Calculated properties

tetragonal As2 Cu1 Ga3 Se2 (P-4m2), 4.5 GPa / PET-MAD-S 1.6 (machine-learned potential) / average volume per atom: 21.1 Å³/atom
trigonal Gd1 K1 O16 Sn12 Sr2 (P3) / r2SCAN / average volume per atom: 18.5 Å³/atom
tetragonal Ca1 Cu1 Ga2 Ni1 (I-4m2) / SevenNet-l3i5 (machine-learned potential) / average volume per atom: 17.7 Å³/atom
monoclinic Al2 Be3 Cd1 Cu2 Hg2 Te10 (C2) / r²SCAN+rVV10 / average volume per atom: 27.5 Å³/atom
cubic niobium metal (Im-3m) / rev-vdW-DF2 / average volume per atom: 17.9 Å³/atom [observed: volume 17.98 Å³/atom (diffraction)]
orthorhombic K1 O6 Te2 Y1 (Pnma) / PBEsol / average volume per atom: 17.1 Å³/atom [observed: volume 17.39 Å³/atom (298 K, diffraction)]
monoclinic Cr1 Ni1 Pd1 Pt1 (P2/m) / PBEsol (remark: not the ground state) / average volume per atom: 13.4 Å³/atom
orthorhombic S7 Ti6 (Pmm2) / r²SCAN+rVV10 / average volume per atom: 15.5 Å³/atom
tetragonal B4 Mn1 Nb5 Ru10 (P4/m) / r2SCAN / average volume per atom: 13.0 Å³/atom
hexagonal Mn1 Pb1 Sc1 (P63/mmc) / vdW-DF / average volume per atom: 21.6 Å³/atom
Ba6Ga3O (P21) / r2SCAN / average volume per atom: 39.1 Å³/atom
rhombohedral Ag6 Br12 In1 (R-3) / r²SCAN+rVV10 / average volume per atom: 27.5 Å³/atom
hexagonal N3 Sc4 Zn1 (P63/mmc) / r2SCAN / average volume per atom: 13.6 Å³/atom
delafossite LaCuO2 (R-3m) / HSE06 / average volume per atom: 18.1 Å³/atom [observed: volume 18.10 Å³/atom (diffraction)]
tetragonal Bi3 Hg4 Pb1 (I4/mmm) / r2SCAN / average volume per atom: 27.9 Å³/atom
orthorhombic Br1 Cl1 I2 K2 Mg1 (Immm) / PBE0-1/3 / average volume per atom: 34.1 Å³/atom